DFT results

Ga$_{5}$La$_{3}$GeO$_{14}$ in P321 was studied in r2SCAN meta-GGA, where its Ge quadrupolar coupling magnitude equals 11.1 MHz and its maximum germanium nuclear quadrupole resonance (NQR) frequency equals 1.84 MHz. Cd$_{3}$Li in P6$_{3}$/mmc was studied in r2SCAN meta-GGA, where its 300 K resistivity of 8-nm-wide square nanowires from r2SCAN, corrected for spin-orbit interaction where applicable equals 20.3 uOhm cm, its Drude momentum relaxation time of electrons at 300 K in r2SCAN, with any spin-orbit coupling correction included equals 12.9 fs, its Ziman resistivity ρ$_{e}$-ph at T = 77 K (r²SCAN plus SOC correction, if any) equals 1.47 uOhm cm, its bare plasma frequency from the r2SCAN functional, after any correction for spin-orbit effects equals 7.07 eV, its d ln ρ$_{e}$-ph/dT at T = 300 K (r2SCAN, SOC-corrected where applicable) equals 0.353 % per K and its ρ$_{max}$/ρ$_{min}$ over crystal directions equals 1.09. CsIr(SO₄)₂ in C2/m, No. 12 was studied in r2SCAN meta-GGA, where its electron effective mass along [010] equals 0.63 mₑ and its electron effective mass m$_{e}$* at 13° to [10$\bar{1}$] equals 14 mₑ. Within HSE06 with spin–orbit coupling, Ge$_{3}$As$_{2}$Se$_{6}$ in R$\bar{3}$m is found to have a Seebeck coefficient α at 600 K without doping of 42 μV/K and a Seebeck coefficient α at 900 K without doping of 31 μV/K. AlIrZrBe in P$\bar{4}$3m was studied in r2SCAN meta-GGA, where its ΔH$_{f}$ equals -0.6 eV atom⁻¹. La$_{5}$As$_{4}$Bi in I4/mmm (ε_[110] = -2%, uniaxial) was studied in WC, where its DOS near E$_{F}$ (about ±0.2 eV) equals 0.098 states/eV per atom. Within r2SCAN meta-GGA, USm$_{2}$S$_{5}$ in Pnma (for T = 600 K) is found to have a lattice thermal conductivity of 1.2 W/m·K, a lattice thermal conductivity κ$_{pure}$ of isotopically pure material of 1.2 W/m·K, a phonon thermal conductivity κ$_{ph}$ in grains of size 100 nm of 1.0 W/m·K, a lattice thermal diffusivity of 0.68 mm²/s, a volumetric heat capacity at constant volume of 1.82 MJ/(m³ K) and an anharmonic linewidth/frequency (heat-capacity-weighted, %) of 5.2. TiMnCa$_{2}$O$_{6}$ in P2$_{1}$/c was studied in HSE06 hybrid DFT, where its calculated band-gap energy equals 3.1 eV. P vacancy in BaAu2P4 in Fddd (in the growth that favours it most) was studied in r²SCAN with HSE06 band edges, where its defect formation energy at mid-gap equals 1.51 eV. A neutral native Sb interstitial (Sb$_\text{i}$) in Sb$_{4}$Se$_{3}$ in R$\bar{3}$m (antimony-rich, 28 atoms/cell) was studied in r²SCAN+rVV10 (remark: doubtful: it includes the strain energy of another functional's geometry), where its ΔE$_{f}$ equals 2.4 eV. Within r²SCAN+rVV10 with HSE06 band edges, a Mg-for-In substitution (Mg$_\text{In}$) in InZnAgSe$_{3}$ in Cm (under the most favorable growth conditions for the defect) (remark: further charges may be stable) is found to have a defect formation energy at the valence band maximum (q = -1) of 0.75 eV. A (101) film of Zr2Ge (about 10 Å thick) was studied in rMGGAC, where its DOS near E$_{F}$ (about ±0.2 eV) equals 0.627 states/eV per atom. Within r²SCAN shifted to the HSE06 gap, wurtzite BAs in P6$_{3}$mc is found to have an ordinary index n$_{o}$ at 589 nm (E ⊥ c) of 3.03 and a refractive index at 589 nm for light polarized along c of 3.14. Experiment gives BAs (F-43m) a refractive index of 3.04 (at 908 nm, Fabry-Perot interference). Experiment gives BAs (zincblende, F-43m) a refractive index of 3.04 (at 908 nm). Within r2SCAN meta-GGA, Ti$_{2}$SiAs$_{3}$ in P$\bar{4}$m2 is found to have an elastic stiffness C11 of 239 GPa, an elastic stiffness C12 of 89.4 GPa, an elastic stiffness C13 of 53.5 GPa, an elastic stiffness C33 of 270 GPa, an elastic stiffness C44 of 47.8 GPa and an elastic stiffness C66 of 123 GPa. Within r2SCAN meta-GGA, Ag$_{2}$GeTeS$_{2}$ in Imm2 is found to have a net magnetization of 0.0 μB per atom. Ba5Er2Al2ZrO13 in P63/mmc was studied in r2SCAN meta-GGA (remark: 4f levels left out), where its energy above the convex hull equals 10 meV per atom and its ρ equals 5.97 g cm⁻³.